{"compound": "BaGe2P2", "space_group": "P42mc", "system": "Si on P's site", "method": "r²SCAN with HSE06 band edges", "zero-phonon energy for electron capture at a centre of charge 0 [eV]": 0.70, "relaxation energy E_rel (electron capture, initial charge 0) [eV]": 0.18, "mean phonon energy Eph for capture of an electron by the 0 charge state [meV]": 20, "lower bound on the HR factor for electron capture at charge 0": 8.9, "classical NMP barrier (e⁻ capture, initial charge state 0) [eV]": 0.37, "vertical emission energy for radiative electron capture by the 0 state [eV]": 0.52}
{"compound": "C5H9N2O8Y", "space_group": "C2221, orthorhombic", "method": "r²SCAN+rVV10 shifted to the HSE06 gap", "zero-frequency electronic refractive index": 1.59, "ε_inf": 2.52, "refractive index at 589 nm": 1.60, "long-wavelength refractive-index anisotropy": 0.060, "refractive-index anisotropy at 589 nm": 0.062, "Abbe coefficient": 51}
{"compound": "VIr3", "space_group": "Pm-3m, cubic", "method": "DFT-HSE06", "average volume per atom [Å3/atom]": 14, "experimental value": "volume = 13.85 Å³/atom (diffraction)"}
{"compound": "Fm-3m palladium(110) on I4/mcm dicobalt boride (101)", "method": "r²SCAN+rVV10", "work of separation (WoS) [J/m2]": 4.47, "minimum interfacial distance [Å]": 2.11, "V_CPD [eV]": 0.385}
{"compound": "LaPtSbO6", "space_group": "P312, trigonal", "system": "biaxial ε∥ = -2.4%, (10-10) plane", "method": "B3LYP", "calculated energy gap [eV]": 4.5}
{"compound": "Ca2CdO2Cl2", "space_group": "C2/m", "method": "DFT-r2SCAN", "average volume per atom [Å3/atom]": 20}
{"compound": "HoCd3", "space_group": "Cmcm", "method": "DFT-r2SCAN", "ħω_ph at 50% of cumulative ρ(77 K) [meV]": 8.7}
{"compound": "CsCuPuCl6", "space_group": "C2, monoclinic", "method": "r²SCAN+rVV10", "calculated energy gap [eV]": 0.0}
{"compound": "Au4In3Sn3", "space_group": "P3m1, trigonal", "method": "DFT-r2SCAN", "number of 5s electrons per tin atom in filled states": 1.6, "occupied Sn 5s band centre relative to EF [eV]": -7.00, "number of 5p electrons per tin atom in filled states": 2.6, "occupied Sn 5p band centre relative to EF [eV]": -3.43}
{"compound": "chalcopyrite GaAlP2", "system": "Co-for-Ga substitution", "method": "r²SCAN with HSE06 band edges", "zero-phonon energy for electron capture at a centre of charge 0 [eV]": 1.65, "relaxation energy E_rel (electron capture, initial charge 0) [eV]": 0.17, "mean phonon energy Eph for capture of an electron by the 0 charge state [meV]": 40, "lower bound on the HR factor for electron capture at charge 0": 4.1, "classical NMP barrier (e⁻ capture, initial charge state 0) [eV]": 3.34, "vertical emission energy for radiative electron capture by the 0 state [eV]": 1.49}
{"compound": "Y3Fe2Co6Ni", "space_group": "R-3m, rhombohedral", "method": "DFT-r2SCAN", "average volume per atom [Å3/atom]": 15}
{"compound": "LaGeSbO6", "space_group": "P312, trigonal", "method": "DFT-r2SCAN", "Ge quadrupolar coupling constant CQ (absolute value) [MHz]": 4.20, "highest-frequency Ge NQR line [MHz]": 0.700, "Vzz(Sb) [×10²¹ V/m²]": 3.76, "ηQ(Sb)": 0.00, "Sb quadrupolar coupling constant CQ (absolute value) [MHz]": 49.4, "highest-frequency Sb NQR line [MHz]": 14.8}
{"compound": "Y8SnGe3Te4", "space_group": "R-3m, rhombohedral", "method": "r²SCAN+rVV10", "electronic density of states N(EF) with SO coupling [per eV per atom]": 0.13}
{"compound": "P4/nmm LaOF(001) on Fm-3m Ag(100)", "method": "r²SCAN+rVV10", "remark": "an idealized interface; this method failed its lab check", "ion-relaxed inverse interfacial capacitance Ci⁻¹ [m²/F]": 0.7, "relaxed-ion EOT penalty [Å]": 0.3}
{"compound": "La2FeHgO6", "space_group": "R3, rhombohedral", "system": "ordered, space group R3, 43% unlike pairs", "method": "DFT-r2SCAN", "remark": "doubtful: the cells may be in different spin or electronic states, so their differences needn't come from the stated change", "N(E) within ~0.4 eV of EF [states/eV per atom]": 0.190, "DOS spin polarization near EF [%]": -81.15, "highest spin moment of any atom [Bohr magnetons]": 1.904, "relative energy taking the R-3 atomic ordering with 57% unlike-species pairs as zero [meV per atom]": 38.65}
{"compound": "Y3NiAlS7", "space_group": "P63, hexagonal", "method": "DFT-r2SCAN", "E_form [eV/atom]": -1.9}
{"compound": "W3MoS6Se2", "space_group": "P-6m2, hexagonal", "system": "neutral S interstitial, 36-atom cell, chemical potentials of the pure elements", "method": "r²SCAN+rVV10", "formation enthalpy [eV]": 1.2}
{"compound": "Tl3VS4", "space_group": "I-43m, cubic", "method": "r²SCAN+rVV10 and r²SCAN", "main Raman peak position [cm-1]": 169, "area percentage of the strongest Raman peak": 82, "scattering efficiency of the most intense Raman band [×10⁻⁹ per cm per sr]": 18000, "sum of the scattering efficiencies of all Raman lines [×10⁻⁹ per cm per sr]": 22000, "directionally averaged high-frequency permittivity": 7.44}
{"compound": "AlSnO3", "space_group": "P-31m, trigonal", "method": "DFT-r2SCAN", "calculated energy gap [eV]": 2.6}
{"compound": "epsilon-TaN", "space_group": "P-62m, hexagonal", "system": "biaxial ε∥ = +1.6%, (0001) plane", "method": "DFT-HSE06", "N(E) within ~0.2 eV of EF [states/eV per atom]": 0.070, "E(ε) − E(0) [meV per atom]": 13.09, "mean biaxial stress (tension positive) [GPa]": 11.40}
{"compound": "cubic perovskite BaTiO3", "method": "DFT (LDA)", "E_form [eV/atom]": -3.5, "experimental value": "BaTiO3 (P4mm): formation enthalpy = -1653 kJ/mol (298 K)"}
{"compound": "VS2H", "space_group": "R3m, rhombohedral", "method": "HSE06+D3(BJ)", "conduction-band effective mass [m_0]": 0.76}
{"compound": "Cd2Ge2As3P", "space_group": "C2, monoclinic", "method": "HSE06 + spin-orbit coupling", "σ/τ at zero doping and T = 600 K [×10¹⁸ per Ω m s]": 0.00067, "σ/τ at zero doping and T = 900 K [×10¹⁸ per Ω m s]": 0.020}
{"compound": "CaPt2GaPb", "space_group": "P4/nmm, tetragonal", "method": "DFT-HSE06", "N(E) within ~0.2 eV of EF [states/eV per atom]": 0.347}